HSE06 hybrid DFT gives NaNiFeF6 (space group P-31c) a calculated band gap of 4.40 eV.
r2SCAN meta-GGA predicts that Sc4InSe6 (space group Cmcm) has a calculated band gap of 0.00 eV.
MS0 gives BaSeP2O8 (space group C2/m) a calculated band gap of 3.35 eV.
DD-r²SCANH with spin-orbit coupling gives MoSeS (space group P-3m1) a calculated band gap of 1.21 eV. In the lab, MoSeS (P3m1) shows a band gap of 1.96 eV (film, 1 layer, 13 K, scanning tunnelling spectroscopy).
HSE06 hybrid DFT gives RbTlIn2Cl4 (space group P2/m) a calculated band gap of 2.71 eV.
r2SCAN meta-GGA predicts that Ag3ClF3 (space group P-1) has a calculated band gap of 0.29 eV.
r2SCAN meta-GGA gives Cu2PdSiS4 (space group I-42m) a calculated band gap of 0.00 eV.
TASK predicts that ordered AlP0.75Sb0.25 (space group I-42m) has a calculated band gap of 1.89 eV.
HSE06 hybrid DFT gives NaTl2RhF6 (space group Fm-3m) a calculated band gap of 3.99 eV.
r2SCAN meta-GGA gives MgTa2N3 (space group P63/mcm) a calculated band gap of 0.00 eV.
HSE06 hybrid DFT predicts that a slab model of the (010) surface of Ag2SnSe3 (film thickness ~13 Å, {110}-oriented with respect to the parent cubic axes, S in place of the outermost Se) has a calculated band gap of 0.36 eV.
r2SCAN meta-GGA predicts that CaMg5Bi4 (space group P-3m1) (remark: without spin-orbit coupling) has a calculated band gap of 0.52 eV.
DFT-LDA predicts that a (101)-oriented surface of Ca5Ag4Zn (space group P4/mmm) (t_film = 7.2 Å) has a calculated band gap of 0.00 eV.
HSE06 hybrid DFT predicts that Pb3SnTe4 (space group P4/mmm) has a calculated band gap of 0.67 eV.
HSE12 gives In2Sb4O8BrCl (space group I4/mmm) a calculated band gap of 2.04 eV.
DFT-LDA predicts that V2CGe (space group P63/mmc) (at 3 GPa) has a calculated band gap of 0.00 eV. Experiment gives V2CGe (MAX phase, P63/mmc) at ambient pressure a band gap of 0 eV (a metal, no gap).